First-principles data

compound, symmetry, system, theory, result, experimental value
Fr2RhF5, P4/mmm, -2% biaxial strain in the (001) plane, DFT-LDA, density of states within about 0.2 eV of the Fermi level 0.827 states/eV per atom; spin polarisation near the Fermi level -35.90 %; largest spin moment on one atom 0.227 μB, -
Mg2PtSi2, P4/mbm, -, GGA-PBEsol, density of states within about 0.2 eV of the Fermi level 0.266 states/eV per atom, -
dicobalt boride (Co2B), P6_3/mmc, on the lattice of Pt2B, r2SCAN-L, density of states within about 0.2 eV of the Fermi level 0.890 states/eV per atom; spin polarisation near the Fermi level -59.28 %; largest spin moment on one atom 1.354 μB, "unstrained Co2B (tetragonal CuAl2-type, I4/mcm): ordered moment = 0.8 μB (for Co)"
Ge3Pb5, R3m, -, mTASK, density of states within about 0.2 eV of the Fermi level 0.175 states/eV per atom, -